Tl2ZnS2 (space group Ibam) by r²SCAN => volume 26.3 A^3/atom
Cd4SnSe5 (space group I4/mmm) by r²SCAN => volume 23.8 A^3/atom
In6P3As2Sb (space group P-4m2) by r²SCAN => volume 28.1 A^3/atom
Ti6TaIn (space group R-3m) by r²SCAN => volume 18.2 A^3/atom
TiSn4O10 (space group P-421m) by HSE => volume 11.7 A^3/atom
Sn6SiO8 (space group F-43m) by HSE => volume 18.6 A^3/atom [experiment: Sn6SiO8 (P63mc): volume 18.77 Å³/atom (diffraction)]
WMoRu6 (space group P-6m2) by GAM => volume 14.2 A^3/atom
Bi2InSe4Cl (space group C2/m) by GGA-PBEsol => volume 25.5 A^3/atom